Simulation summary

Formula  Symmetry  Case  experiment  Theory  Remark  Result
indium phosphide–InAs$_{1-x}$P$_x$ (x = 0.875) heterointerface on InAs$_{0.125}$P$_{0.875}$(001)  -  -  -  HSE06+SOC  -  conduction-band edge of InAs$_{0.125}$P$_{0.875}$ above that of InP -0.056 eV; valence-band edge of InP above that of InAs$_{0.125}$P$_{0.875}$ -0.061 eV; theoretical band gap E$_g$ of InP 1.343 eV; theoretical band gap E$_g$ of InAs$_{0.125}$P$_{0.875}$ 1.227 eV
MnP  Cmcm, no. 63  -  -  r²SCAN  -  softest optical mode frequency at q = 0 (negative if unstable) -128.1 cm-1
Y3IrAl3Sn2  P-62m  -  -  r²SCAN  -  intensity reflection coefficient at 450 nm 49 %; intensity reflection coefficient at 550 nm 49 %; intensity reflection coefficient at 633 nm 48 %; intensity reflection coefficient at 650 nm 49 %
Zn$_2$PbTl$_3$F$_9$  P$\bar{3}$m1, no. 164  -  -  r²SCAN  -  occupation n_6p per Pb atom 0.7; centre of gravity of the occupied Pb 6p states with respect to the top of the valence band -4.03 eV; occupation n_3d per Zn atom 10; centre of gravity of the occupied Zn 3d states with respect to the top of the valence band -3.87 eV; occupation n_2p per F atom 5.7; centre of gravity of the occupied F 2p states with respect to the top of the valence band -3.13 eV
CsLaO2  P63/mmc  -  -  HSE  -  theoretical direct band gap 4.32 eV; bandgap calculated with spin–orbit coupling (SOC) 4.23 eV
ordered Sn$_{0.75}$Ge$_{0.25}$O$_2$  Immm, no. 71  p-type carriers  -  HSE06+SOC  -  Seebeck coefficient at 600 K and a carrier concentration of 1e+18 cm⁻³ 638 uV/K; Seebeck coefficient at 600 K and a carrier concentration of 1e+19 cm⁻³ 440 uV/K; Seebeck coefficient at 600 K and a carrier concentration of 1e+20 cm⁻³ 248 uV/K; Seebeck coefficient at 600 K and a carrier concentration of 1e+21 cm⁻³ 96 uV/K
C$_2$H$_5$Li$_2$NO$_6$S  Pna2$_1$, no. 33  -  -  r2SCAN+rVV10  -  average volume of lithium atoms by Bader partitioning 3.0 Å^3; average volume of carbon atoms by Bader partitioning 6.3 Å^3; average volume of oxygen atoms by Bader partitioning 16.5 Å^3; average volume of nitrogen atoms by Bader partitioning 12.0 Å^3; average volume of hydrogen atoms by Bader partitioning 3.7 Å^3; average volume of sulfur atoms by Bader partitioning 3.4 Å^3
Zn5Se4S  I-4  -  ZnS0.2Se0.8 (P63mc): band gap 2.84 eV (nanostructure, UV-vis absorption edge)  GW (G₀W₀@HSE06)  -  theoretical E$_{gap}$ 3.1 eV
SnSi5C6  P-4m2  -  -  TASK  doubtful  electron band mass 0.28 mₑ
Cr$_2$MgS$_4$  P$\bar{3}$m1, no. 164  -  -  r2SCAN+rVV10  -  occupation n_3d per Cr atom 4.7; centre of gravity of the occupied Cr 3d states with respect to the top of the valence band -2.66 eV; occupation n_3p per S atom 4.8; centre of gravity of the occupied S 3p states with respect to the top of the valence band -3.65 eV
tetragonal PdHg(101) on top of cubic platinum diphosphide (100)  -  -  -  r2SCAN+rVV10  this method failed a lab check: work of separation  separation work 2.02 J m⁻²
AuYSr  P4/nmm, no. 129  -  -  r²SCAN  -  local magnetic moment on Sr 0.04 μB; local magnetic moment on Y 0.06 μB